| formula | space group | case | method | remark | result | expt. |
|---|---|---|---|---|---|---|
| Ag3Co3MnO8 | #10 | - | r2SCAN+U+rVV10 | - | exfoliation energy 27.0 meV/Å² | - |
| KTlSe3 | #36 | - | r2SCAN+rVV10 | - | avg. Bader charge (K) 0.80 e; avg. Bader charge (Tl) 0.55 e; avg. Bader charge (Se) -0.45 e | - |
| Se-As-Te glass (32 at.% As and 29 at.% Te, balance Se) | - | - | r2SCAN+rVV10 | a learned potential made the glass; its conductivities tend to be high | minimum thermal conductivity at 300 K (Cahill-Pohl model) 0.24 W/(m·K); Cahill minimum lattice thermal conductivity κ_min at high temperature 0.24 W/(m·K); compressional wave velocity 2.12 km/s; shear wave speed 1.10 km/s | - |
| Co2VGa | #123 | - | DFT-r2SCAN | - | magnetic moment 0.5 Bohr magnetons per atom | Co2VGa (L2_1 Heusler, Fm-3m): saturation moment per atom 0.48 μB |
| C4Cl3CoO4Ge | #146 | - | LDA+U | - | CBM effective mass 3.55 m₀ | - |
| RhIn3 | #136 | - | DFT-r2SCAN | - | average vibrational frequency of the rhodium atoms 156 1/cm; average vibrational frequency of the indium atoms 102 1/cm | - |
| ZrCoSi | Pnma | - | DFT-r2SCAN | - | G-modulus 96 GPa; Young's modulus E 241 GPa | - |
| LaPt4B | #191 | - | DFT-r2SCAN | metallic, and in good metals electrons carry most of the heat | Pugh's ductility index (B/G) 2.71; speed of sound (longitudinal) 4.31 km/s; shear sound velocity 2.14 km/s; Debye velocity 2.41 km/s; Debye temperature θ_D 280 K; minimal lattice thermal conductivity (k_min) 0.73 W/(m·K) | - |
| Ag3AsSe4 | #121 | electrons in the conduction band | r2SCAN+SOC | The undoped crystal's own electrons and holes change the coefficient by 10 μV/K or more up to 10¹⁸ per cm³ at 300 K, up to 10¹⁹ at 600 K and up to 10²⁰ at 900 K, and the second set's often at heavier doping and lower temperature too. Those values hang on the gap, and on giving electrons and holes the same relaxation time. r2SCAN usually makes a gap too narrow. HSE06 gives these bands a gap of 0.56 eV | maximum PF/τ at 300 K 4.2 ×10¹⁰ W/(m K² s); maximum PF/τ at 600 K 14 ×10¹⁰ W/(m K² s); maximum PF/τ at 900 K 25 ×10¹⁰ W/(m K² s) | - |
| YbPo | Fm-3m | - | DFT-r2SCAN | - | mean atomic volume 34 Å^3/atom | volume 35.00 Å³/atom (diffraction) |
| lacunar spinel Nb4GaS8 | - | - | DFT-PBEsol | - | mean atomic volume 19 Å^3/atom | volume 19.15 Å³/atom (50 K, diffraction) |
| SrZrAsPO8 | #8 | - | DFT-r2SCAN | doubtful: the cell and its end members may not have kept one structure | ΔH_mix relative to SrZrP2O8 (C2/m) and SrZrAs2O8 (C2/m) 3.794 meV atom⁻¹ | - |
| Cu5ZnGa2 | P4/mmm | - | DFT-r2SCAN | - | bulk modulus K 140 GPa | - |
| La5As4N | I4 | - | r2SCAN+rVV10 | - | conduction-band effective mass parallel to the ab plane 0.15 m₀; electron effective mass along the c axis 1.9 m₀ | - |
| BaPrAlSe4 | #11 | - | r2SCAN+rVV10 | - | electron effective mass along [10−1] 0.48 m₀; electron effective mass along [010] 0.55 m₀; electron effective mass at 15° from [101] 0.79 m₀ | - |
| W6Mo5Fe | #2 | - | DFT-r2SCAN | - | ρλ figure of merit along the worst transport axis 20.9 ×10⁻¹⁶ Ω m² | - |
| Ba2ScFeO6 | #225 | - | DFT-HSE06 | not the ground state | theoretical largest spacing between adjacent energy levels near the Fermi level 1.707 eV; theoretical E_gap (HOMO-LUMO) 1.707 eV; max. atomic spin moment m_s 2.767 μB | - |
| LiBa2GeH | P21/m | - | r2SCAN+rVV10 shifted to the HSE06 gap | - | b-axis refractive index at 589 nm 3.29; principal index of refraction at λ = 589 nm with vibration direction 22° from c 3.38; RI at 589 nm (vibration direction 43° from a) 3.93 | - |
| CaY2Mg5 | #139 | - | DFT-r2SCAN | - | volumetric mass density 2.61 g/cm^3 | - |
| SrCu2F8 | #97 | - | DFT-r2SCAN | - | theoretical smallest direct band-gap energy E_g,dir 2.01 eV | - |
| SrSnTeO6 | #149 | Sn(Te) | r2SCAN with HSE06 band edges | further charges may be stable | emission linewidth at 300 K for electron capture by the -1 charge state 0.66 eV | - |
| Ti2Nb5Mo | #139 | (100) surface, 4.6 Å thin film | DFT-PBEsol | - | work function φ 4.5 eV | - |
| ScInAl2N4 | #166 | - | v2-sregTM | - | hole effective mass (harmonic mean over directions) 0.694 m₀ | - |
| MgRh2Ir | #44 | - | DFT-r2SCAN | - | DOS at E_F 0.56 per eV per atom | - |
| Y2MgCo | P4/mmm | - | DFT-r2SCAN | - | bare conduction-electron plasma energy E_p 3.33 eV; smallest principal value of unscreened ħω_p 2.61 eV; energy of the lowest plasmon mode 12.03 eV; absorptance averaged over the solar spectrum in the opaque limit 45 %; T_lum (film thickness 10 nm) 27 %; width of the hyperbolic frequency range 0.00 eV | - |
| Y5Rh2 | #15 | - | DFT-r2SCAN | - | electric field gradient (EFG) V_zz at rhodium nuclei 8.84 ×10²¹ V/m²; η_Q(Rh) 0.67 | - |
| Sr2CeO4 | Pbam | - | DFT-r2SCAN | - | elastic constant C44 62.5 GPa; elastic constant C55 36.7 GPa; elastic constant C66 50.7 GPa | - |
| P6/mmm YB2 (11-20)/I-42m Cu2CdGeSe4 (001) | - | - | r2SCAN+rVV10 | - | shortest interfacial contact distance 2.02 Å; interface dipole potential step ΔV -1.53 eV | - |
| BaPd2GeSe4 | I-42m | - | r2SCAN+rVV10 | - | occupation n_5p per Ba atom 6.0; occupied Ba 5p band center relative to the Fermi level -12.99 eV; occupation n_4d per Pd atom 9.2; occupied Pd 4d band center relative to the Fermi level -2.34 eV; occupation n_4s per Ge atom 1.4; occupied Ge 4s band center relative to the Fermi level -9.86 eV | - |
| Ca2PdPt3Sb4 | #115 | - | DFT-HSE06 | - | theoretical band gap E_g 0.0 eV | - |
| PtRhTe4 | #10 | (100) surface, 2 Te termination above PtRh | r2SCAN+rVV10 | - | Δz of surface Te (positive away from the slab center) 0.01 Å | - |
| SrPd2AuGe | #129 | - | DFT-r2SCAN | - | elastic constant C11 137 GPa; elastic constant C12 51.8 GPa; elastic constant C13 83.5 GPa; elastic constant C33 159 GPa; elastic constant C44 47.6 GPa; elastic constant C66 42.3 GPa | - |